Simulation summary

r2SCAN predicts that IMn2P (P-3m1) has a maximum local magnetic moment of 4.31 Bohr magnetons, a saturation magnetic polarisation Js of 0.00 T and an energy of the lowest non-ferromagnetic order relative to the ferromagnetic state of -331 meV per magnetic atom. PBE+U predicts that CdF7Li2V (Imma) has a magnetic moment of 0.18 μB/atom. r2SCAN predicts that AgFRb2 (R-3m) has a magnetic moment of 0.00 μB/atom. MACE-MPA-0 (machine-learned potential) gives Sc2InAlN4 (Cmmm) (+2% uniaxial strain along [100], other dimensions held) an energy relative to the unstrained structure of 5.420 meV/atom and a σ_uniaxial (tensile > 0) of 7.564 GPa. PBE gives tetragonal lithium indate (+2% biaxial strain in the (001) plane) (remark: doubtful) a directionally averaged hole effective mass (harmonic mean) of 1.397 m0. MACE-MPA-0 (machine-learned potential) predicts that Cs2I6Pd (I4/mmm) (+0.5% biaxial strain in the (001) plane) (remark: without LO-TO splitting) has a highest phonon wavenumber at q = 0 (without LO–TO splitting) of 196 cm^-1. r2SCAN gives Tm2LuScO6 (R3) a calculated density of 8.24 g/cc and an energy relative to competing phases of 52 meV/atom. r2SCAN with independent particles and HSE06's gap, at long wavelengths predicts that caesium trifluoride (Cmcm) has a Δn(ω→0) in the IPA of 0.763 and a n(0) (IPA) of 1.77. r2SCAN+D3(BJ)-ATM predicts that the (110) rutile germanium(IV) oxide surface (6.3 Å film) has a γ_surf of 1.11 J/m^2. r2SCAN+D4 gives stibioclaudetite (SbAsO3) (P21/c) a calculated density of 5.05 g/cc and an energy relative to competing phases of -17 meV/atom. PBEsol gives Hf3NbB8 (P6/mmm) an isotropic aggregate VS of 4.846 km s⁻¹ and a Debye temperature from elastic constants of 747.2 K. PBE gives BiKO6Sn2 (Amm2) a computed Eg of 1.39 eV. r2SCAN gives CdNi3O4 (Pm-3n) an atomic volume of 10.0 Å³/atom. HSE06 gives Cd2HfF8 (I-42m) a computed Eg of 6.79 eV. PBEsol gives Ta2NbC3 (I4/mmm) a lattice constant a of 3.141 Å, a cell length c of 13.34 Å, a calculated density of 12.38 g/cc and an average distance from each atom to its closest neighbor of 2.205 Å. HSE06@PBE predicts that a two-dimensional crystal of GaInTe2 (P63mc) (3 layers) has a computed smallest direct gap of 1.238 eV. r2SCAN+U predicts that Fe3Li5O8 (Cmm2) (remark: the magnetic order is undecided) has a magnetic moment of 0.00 μB/atom. PBEsol predicts that AlB2N2P (I-4m2) (+1.2% biaxial strain in the (001) plane) has a B0 of 204 GPa. r2SCAN gives lead disulfide (I4/mcm) an atomic volume of 23.8 Å³/atom. r2SCAN gives Hf2Cu5In (R-3m) a computed Eg of 0.00 eV. PBEsol gives AlMgSi (P4/nmm) (on the lattice of NaAlSi) (remark: doubtful) a phonon-limited basal-plane resistivity at 300 K of 16.77 μΩ cm, an electron-phonon coupling strength λ of 0.845 and a conduction-electron mean free path at 300 K of 5.945 nm. PBE predicts that zinc-blende aluminum monophosphide (+2.4% biaxial strain in the (110) plane, other dimensions held) has a lowest zone-centre optic mode frequency (negative when imaginary) of 398.1 cm^-1. r2SCAN gives C5Ta4W (I4/m) an atomic volume of 11.0 Å³/atom. WC predicts that rock-salt zirconium(III) nitride (Fm-3m) (-0.75% biaxial strain in the (001) plane) has a lowest zone-centre optic mode frequency (negative when imaginary) of 490.5 cm^-1. r2SCAN gives Al2Li2S6Si (Cc) an atomic volume of 20.9 Å³/atom. MACE-MPA-0 (machine-learned potential) gives Mo2NbTi (Fm-3m) an atomic volume of 16.6 Å³/atom. r2SCAN predicts that CHf2S MAX phase has a magnetic moment of 0.00 μB/atom. r2SCAN predicts that CoGeHf (Pnma) has an E_form of -0.63 eV/atom. GFN1-xTB (tight binding) gives boron monoarsenide (P63/mmc) an atomic volume of 17.2 Å³/atom. When BAs (F-43m) is measured, the volume is 13.63 Å³/atom (diffraction). r2SCAN predicts that Pd2Zr (I4/mmm) has a B0 of 161 GPa. r2SCAN+D4 gives AsCl5F3Sb (P-1) a computed minimum vertical gap between the valence and conduction bands of 2.44 eV. a learned potential, Reuss's bound at 300 K, on a structure that the potential relaxed and DFT didn't gives gamma-lithium iron dioxide (I41/amd) a MLIP-predicted bulk modulus (Reuss average) at 300 K of 123.3 GPa. When LiFeO2 (disordered rock salt, Fm-3m) is measured, the bulk modulus is 152.8 GPa (300 K, synchrotron powder XRD).